Pt4Cu3Al2 [P-3m1]
functional: DFT (r2SCAN)
volume: 14 Å³/atom

RuAu [P4/nmm, no. 129]
functional: hybrid DFT (HSE06)
volume: 15 Å³/atom

Cd4SSe2Te [I-4m2]
functional: DFT (PBEsol)
volume: 23 Å³/atom

Ga$_2$GeTe$_4$ [I4, no. 79]
functional: r2SCAN+rVV10
volume: 30 Å³/atom

ZrNb$_3$CrN$_5$ [R3m, no. 160]
functional: DFT (PBEsol)
volume: 10 Å³/atom

CsTlHgS2 [P2/c]
functional: r2SCAN+rVV10
volume: 32 Å³/atom

DyFe6GaGe5 [P-6m2, no. 187]
functional: DFT (r2SCAN)
volume: 14 Å³/atom

K$_3$Ac$_2$BiO$_6$ [C2/m, no. 12]
functional: DFT (r2SCAN)
volume: 19 Å³/atom

Ti$_2$PdAu$_2$ [C2/m, no. 12]
functional: DFT (r2SCAN)
volume: 16 Å³/atom

CaScO(BO3) [Pnma]
functional: DFT (r2SCAN)
volume: 12 Å³/atom
lab value: volume 11.65 Å³/atom (296 K, diffraction)

Na$_2$HgBr$_3$Cl [Amm2, no. 38]
functional: DFT (r2SCAN)
volume: 29 Å³/atom

Y$_3$Mg$_3$Pd$_2$Al [P$\bar{6}$2m, no. 189]
functional: DFT (r2SCAN)
volume: 22 Å³/atom

ScAuGa [Imm2, no. 44]
functional: DFT (r2SCAN)
volume: 18 Å³/atom

KUBr$_6$ [C2/m, no. 12]
functional: r2SCAN+rVV10
volume: 36 Å³/atom

KReBr$_6$ [R$\bar{3}$, no. 148], -1% biaxial strain in the (0001) plane
functional: PET-OMat-S (machine-learned potential)
volume: 36 Å³/atom

Tl$_4$SnSe$_8$ [R3m, no. 160], -0.75% uniaxial strain along [0001]
functional: PET-OMAD-S+D3(BJ) (machine-learned potential)
volume: 27 Å³/atom